Crystal; Space group; Case; Theory; Remark; Result; experiment
Ca2MnAg3Ge4; C222, orthorhombic; -; DFT-r2SCAN; -; avg. distance from Mn to its 4 NNs 2.557 Å; -
Ca2Ir4GaP3; P-4m2, tetragonal; -; DFT-r2SCAN; -; "intraband plasma frequency 3.48 eV; rms band velocity at the Fermi level 5.24 ×10⁵ m/s; resistivity–mean free path product (ρλ) 22.0 ×10⁻¹⁶ Ω m²; lowest free-carrier plasma energy 1.99 eV; highest plasma frequency ωp in any direction 4.02 eV; resistivity × MFP along the best axis 16.5 ×10⁻¹⁶ Ω m²"; -
BaZr3N4; P6_3/mmc, hexagonal; -; DFT-HSE06; -; calculated bandgap energy 0.00 eV; -
Al(SO4)(OH); C2/c, monoclinic; mobile electrons; HSE06 + SOC; -; "maximum PF/τ at 300 K 2.9 ×10¹⁰ W/(m K² s); maximum PF/τ at 600 K 8.0 ×10¹⁰ W/(m K² s); maximum PF/τ at 900 K 14 ×10¹⁰ W/(m K² s)"; -
CaRuN; P4_2/mmc, tetragonal; -; PET-OMAD-S (machine-learned potential); -; lowest optical-branch frequency at the BZ center (negative for an imaginary mode) 33.96 cm⁻¹; -
RbKRuF6; P312; -; DFT-r2SCAN; -; μ0M 0.13 T; -
Sr3Ga2P4; C2/c; (101) surface, ending in Ga over P, from the bulk band edges; DFT-r2SCAN; -; surface ionization potential (IP) 3.67 eV; -
C9H5N3S; P-1, triclinic; -; r2SCAN+rVV10; -; V/N 10.7 Å³ per atom; volume 11.41 Å³/atom (293 K, diffraction)
Zn2GeSe4; I-42m, tetragonal; -; G0W0@r2SCAN (with r2SCAN's spin-orbit coupling added); -; "calculated direct bandgap Eg,dir (G0W0 with SOC) 2.76 eV; calculated minimum direct gap minus fundamental gap from G0W0 with spin-orbit coupling 0.00 eV"; -
HfAuAl; F-43m; -; DFT-r2SCAN; -; "centroid of the Hf-projected phonon DOS 131 cm⁻¹; centroid of the Au-projected phonon DOS 119 cm⁻¹; centroid of the Al-projected phonon DOS 266 cm⁻¹"; -
Cs3PdH5; P4/mbm, tetragonal; -; DFT-r2SCAN; -; "dE_g/dP -140 meV/GPa; calculated V(dE_g/dV) 1.94 eV; calculated logarithmic volume derivative of the minimum direct bandgap 1.59 eV; B 13.8 GPa"; -
NbNiB2; Pnma; electrons; r2SCAN + SOC; The undoped crystal's own electrons and holes change the coefficient by 10 μV/K or more up to 10²¹ per cm³ at 300 K, up to 10²¹ at 600 K and up to 10²¹ at 900 K, and the second set's often at heavier doping and lower temperature too. Those values hang on the overlap, and on giving electrons and holes the same relaxation time. r2SCAN can close a real gap; "thermoelectric power (TEP) at 300 K with doping of 1e+18 per cubic centimetre -2 μV K⁻¹; thermoelectric power (TEP) at 300 K with doping of 1e+19 per cubic centimetre -2 μV K⁻¹"; -
BaPb2GeCl8; P2/m; -; r2SCAN shifted to the HSE06 gap + SOC; -; "energy at which direct absorption first reaches 1 per micrometre 3.96 eV; calculated blueshift of the absorption onset from the bandgap 0.18 eV; energy at which direct absorption first reaches 10 per micrometre 4.37 eV; optical absorption coefficient for vertical transitions at a wavelength of 589 nm 0.00 per μm; ideal solar cell efficiency η (thickness L = 0.5 μm, direct absorption) 0.1 %"; -
Na3Rh2PuS6; C2/m, monoclinic; -; DFT-r2SCAN; -; magnitude of ms(Pu) with SOC 4.32 μ_B; -
CoAu2Ni2; I4mm, tetragonal; -; DFT (LDA); doubtful: it includes the strain energy of another functional's geometry; formation energy per atom 0.17 eV/atom; -
SrTeSe2; Cmc21; -; DFT-HSE06; -; "calculated lowest direct bandgap 0.98 eV; calculated band gap with SOC 0.86 eV; calculated direct gap Eg,dir with spin-orbit coupling included 0.95 eV"; -